First-principles data

## U2O2Te(101) surface in I4/mmm, tetragonal, terminated by U over O
r2SCAN results
surface relaxation Δz of the outer U atoms (relative to the slab center, outward positive): -0.27 Å

## AuInAg in R-3m
PBEsol results
D(E) averaged from about 0.2 eV below to about 0.2 eV above EF: 0.350 states/eV per atom

## Mn2CoPt5 in Pbam, orthorhombic
r2SCAN results
magnitude of e²qQ/h at the Co site: 48.2 MHz
position of the highest-frequency peak in the cobalt NQR spectrum: 9.43 MHz

## Cs3Tm3PuS8 in R-3m
r2SCAN+rVV10 results
in-plane (ab) electron effective mass: 6.5 m0

## α-tin monosulfide
HSE06 results
calculated Eg^dir: 1.36 eV
measured: smallest direct gap 1.3 eV (orthorhombic, approximate)

## Ag2NiPbO4 in P2/m, monoclinic
PBEsol results
remark: not the ground state
D(E) averaged from about 0.2 eV below to about 0.2 eV above EF: 0.223 states/eV per atom
degree of spin polarisation around EF: 79.07 %
largest local spin magnetic moment μ_spin: 1.416 μ_B

## Ni2IrSn4 in R-3m
r2SCAN results
formation energy from the elements: -0.19 eV atom⁻¹

## delafossite YCuO2 in R-3m, (01-12) surface, ending in O over YCu
r2SCAN results
surface relaxation Δz of the outer O atoms (relative to the slab center, outward positive): -0.14 Å

## La6Sb2As3Te in C2/m, monoclinic
r2SCAN+rVV10 results
C46: -9.9 GPa

## TlAgNpSe3 in Cmcm, orthorhombic
r2SCAN+rVV10 shifted to the HSE06 gap results
calculated excess of the optical onset over the energy gap: 0.21 eV
direct absorption onset at α = 10 μm⁻¹: 1.93 eV
linear absorption coefficient (direct transitions, 589 nm): 12 per μm
ideal solar conversion efficiency of a 0.5 micron thick PV cell without phonon-assisted absorption: 24.3 %

## ordered CaPt2Sn0.5Ge1.5 in P-4m2, tetragonal
r2SCAN results
calculated E_gap with SO coupling: 0.00 eV

## CuPtS2 in Pmna, orthorhombic
r2SCAN results
Vzz at the Cu nucleus: 2.53 ×10²¹ V/m²
copper electric field gradient (EFG) asymmetry parameter: 0.29
magnitude of e²qQ/h at the Cu site: 13.4 MHz
position of the highest-frequency peak in the copper NQR spectrum: 6.81 MHz
Vzz at the S nucleus: 4.43 ×10²¹ V/m²
sulfur electric field gradient (EFG) asymmetry parameter: 0.36

## Tl4NpSe4 in C2/m, monoclinic, 237Np Mössbauer effect
r2SCAN+rVV10 results
isomer shift (IS) at the Np site relative to NpAl2: -1 mm/s

## chalcostibite copper antimony disulfide in Pnma, orthorhombic
PBEsol results
formation energy from the elements: -0.28 eV atom⁻¹
measured: formation enthalpy -126.9 kJ/mol (powder, 298 K, EMF with a Cu+ solid electrolyte)

## Ti4Mn2In5 in P2/m
r2SCAN results
net magnetic moment μ: 0.00 μB/atom

## BaCuTeF in P4/nmm, tetragonal
r2SCAN results
remark: has imaginary modes; without LO-TO splitting
highest Γ-point phonon frequency: 249 cm-1

## Zr3RhIrAuZn3 in P-6, hexagonal
r2SCAN results
number of electrons in occupied 4d states per Zr atom: 3.2
centroid of the occupied Zr 4d PDOS (EF = 0): -2.41 eV
number of electrons in occupied 4d states per Rh atom: 8.4
centroid of the occupied Rh 4d PDOS (EF = 0): -2.87 eV
number of electrons in occupied 5d states per Ir atom: 8.1
centroid of the occupied Ir 5d PDOS (EF = 0): -3.16 eV

## CoMnWO6 in P-31c, trigonal, 300 K
r2SCAN+U results
lattice heat conductivity: 7.4 W/(m·K)
phonon thermal conductivity of the isotopically pure crystal: 7.4 W/(m·K)
lattice thermal conductivity at a crystallite size of 100 nm: 4.3 W/(m·K)
lattice contribution to the thermal diffusivity: 2.6 mm²/s
CV: 2.87 MJ/(m³ K)
specific-heat-weighted anharmonic phonon linewidth in percent of frequency: 1.7

## Cu2Ni2O5 in C2/m, monoclinic
r2SCAN+U results
mean atomic volume: 9.5 Å3/atom

## CuSnPTe in R3m, rhombohedral
PET-MAD-S 1.6 (machine-learned potential) results
formation energy from the elements: -0.12 eV atom⁻¹

## aluminum arsenide, Mg_i diffusion, zinc-blende, +2 charge state
r2SCAN results
three-dimensional diffusion barrier: 1.07 eV

## a-Se0.81Ge0.11S0.08
r2SCAN+rVV10 results
remark: a learned potential made the glass
high-frequency dielectric constant: 6.48
static dielectric constant: 7.82

## AgGeTeS in Cm, monoclinic
r2SCAN+rVV10 results
real part of the dielectric constant at a wavelength of 633 nm: 6.9
ε2 at 633 nm: 3.4

## tetragonal TaAs(103)/monoclinic Sb2AsS2(20-1) stack
r2SCAN+rVV10 with HSE06 band edges results
remark: this method failed a lab check: a barrier's change between two metals on one substrate
n-type barrier height: 0.52 eV
p-type barrier height: 0.09 eV